DFT results

L10 MnIr, Sn as a dilute alloying solute; r²SCAN (remark: it replaces Ir); solution energy at the solubility limit: 0.08 eV; change in volume on solute incorporation: 8.5 Å³ per solute atom
cubic Ge (110)/cubic GaAs (110) heterointerface; r2SCAN+rVV10 with HSE06 band edges; valence band offset ΔEv (positive if lower in GaAs): 0.59 eV [lab value: the interface of Ge with GaAs: valence band offset = 0.49 eV (in size, average over several faces, amorphous and crystalline Ge, photoemission)]
cubic ZnZrF6, positive charge carriers (holes); r2SCAN + spin-orbit coupling; maximum power factor divided by relaxation time at room temperature: 57 ×10¹⁰ W/(m K² s); maximum power factor divided by relaxation time at 600 K: 83 ×10¹⁰ W/(m K² s); maximum power factor divided by relaxation time at 900 K: 92 ×10¹⁰ W/(m K² s)
As2O3 (C2), two-dimensional structure, 1-layer; rVV10; cleaving energy: 0.25 J m-2
LaAg3Sn2 (C2/m); r²SCAN; Re(ε) at 633 nm: 1.1; dielectric loss factor ε″ at 633 nm wavelength: 24
RbBa2Ni2F11 (I4/mmm); r2SCAN+U; Néel temperature: 8.5 K; molecular-field ordering temperature: 211 K; asymptotic Curie temperature: -199 K; width of the magnon spectrum: 36 meV; spin-wave velocity along the fastest direction: 21 km s⁻¹; lowest magnon propagation speed: 7.7 km s⁻¹
Ta5Te8 (C2/m); r2SCAN+rVV10; E_form: -0.37 eV atom⁻¹
Co0.82Ta0.06B0.12 metallic glass; r²SCAN (remark: a learned potential made the glass); harmonic phonon specific heat at 500 K: 0.394 J/g·K; harmonic phonon specific heat at 600 K: 0.399 J/g·K
W2CuAl5 (P4/mmm); r²SCAN; E_form: -0.17 eV atom⁻¹
Ti3MoN4 (R-3m); LDA; density of states within about 0.2 eV of the Fermi energy: 0.483 states/eV per atom
HfWSi (Pnma); r²SCAN; L* value: 76; CIELAB a*: 0.00; b* value: 0.00; CIE 1976 a,b chroma: 0.00
YCu9Si2 (I41/amd); r²SCAN; mean atoms-in-molecules (AIM) charge on Y: 1.80 e; mean atoms-in-molecules (AIM) charge on Cu: -0.20 e; mean atoms-in-molecules (AIM) charge on Si: -0.01 e
SnV4Se8 (F-43m); r²SCAN; cohesive energy: 4.10 eV atom⁻¹; formation energy E_f calculated with spin–orbit coupling (SOC): -0.859 eV atom⁻¹
K3Na2CuF9 (P21/m); r²SCAN; magnetic moment: 0.01 μ_B/atom
NaTl2USe4 (P2/m); r2SCAN+rVV10 shifted to the HSE06 gap; refractive index in the long-wavelength limit: 2.85; ε_inf: 8.13; 589 nm refractive index: 3.37; birefringence Δn at long wavelengths: 0.470; birefringence at a wavelength of 589 nm: 0.553; direct optical absorption onset E_onset at 1 μm⁻¹: 1.45 eV
C2H12Cl2N8O10Sr (P-1); r2SCAN+rVV10; minimum N–H interatomic distance: 1.01 Å; minimum C–O interatomic distance: 1.25 Å; minimum O–Cl interatomic distance: 1.43 Å; minimum Sr–O interatomic distance: 2.56 Å
InB5P3Sb3 (P3m1); r²SCAN; calculated energy band gap: 0.00 eV
SnNb3(PO4)6 (R3); HSE06; ε_inf: 3.21; index of refraction (n): 1.79; birefringence magnitude: 0.038; normal-incidence reflectivity from ε∞: 0.080; electronic contribution to the polarizability: 49.2 Å³ per formula unit
Sr4Ca3Sn3N2 (Cmmm), (0 0 1) slab, Sr2Sn3-terminated, with Sr2Ca3N2 beneath; r²SCAN; work function Φ: 3.52 eV
YAlO3 (Pnma), Eu dopant on an Y site, at the defect's most favorable μ limit; r2SCAN with HSE06 band edges; E_form at the VBM (q = +1): -0.74 eV; E_form at the VBM (q = -1): 4.09 eV
FrTaSiS5 (P-1); HSE06; calculated energy band gap: 1.65 eV
Cu2PtNiAl4 (Pmmm); GGA-PBEsol; calculated energy band gap: 0.00 eV
BaZrTeO6 (P-31c), electrons; r2SCAN + spin-orbit coupling; maximum power factor divided by relaxation time at room temperature: 6.6 ×10¹⁰ W/(m K² s); maximum power factor divided by relaxation time at 600 K: 16 ×10¹⁰ W/(m K² s); maximum power factor divided by relaxation time at 900 K: 24 ×10¹⁰ W/(m K² s)
BeCN2 (I-42d); LDA; mean atomic volume: 9.0 A^3/atom
P42/nmc HfO2(001) on Fm-3m SnTe(100), fit 2; r2SCAN+rVV10 with HSE06 band edges; valence band offset ΔEv (positive if lower in SnTe): -4.78 eV; conduction band offset ΔEc (positive if lower in SnTe): 1.27 eV
BeGa2SnP4 (I-4), (1 1 0) slab; r²SCAN (remark: may be polar); surface energy: 1.01 J m-2
Ba2InSbSe5 (Cmc21); r2SCAN and r2SCAN+rVV10 (remark: has imaginary modes); ε_inf: 7.64; index of refraction (n): 2.76; birefringence magnitude: 0.365; normal-incidence reflectivity from ε∞: 0.220; electronic contribution to the polarizability: 44.3 Å³ per formula unit; maximum polar LO phonon wavenumber: 236 cm⁻¹
Sr2CuN (Cmcm); r²SCAN; 3d orbital population per Cu atom (occupied states): 9.9; occupied Cu 3d band center relative to the Fermi level: -2.39 eV; 2p orbital population per N atom (occupied states): 4.8; occupied N 2p band center relative to the Fermi level: -1.18 eV
ordered Hg0.5Zn0.5Se (Pmn21); r²SCAN; fixed-lattice dE_CBM/dT at room temperature: 0.22 meV/K; ZPR_c at fixed lattice constants: -8 meV; CBM renormalization at room temperature without thermal expansion: 57 meV
WRh3 (Pm-3m); GAM; mean atomic volume: 14.4 A^3/atom [lab value: WRh3 (P63/mmc): volume = 14.00 Å³/atom (diffraction)]
P63/mmc AuSn(10-11) on F-43m InSb(100); r2SCAN+rVV10 with HSE06 band edges (remark: this method failed a lab check: a barrier's change between two metals on one substrate); Ec − EF at the interface: -0.09 eV
V3InSb5 (P6/mmm); r2SCAN+rVV10; site-resolved magnetic moment (In): 0.04 Bohr magnetons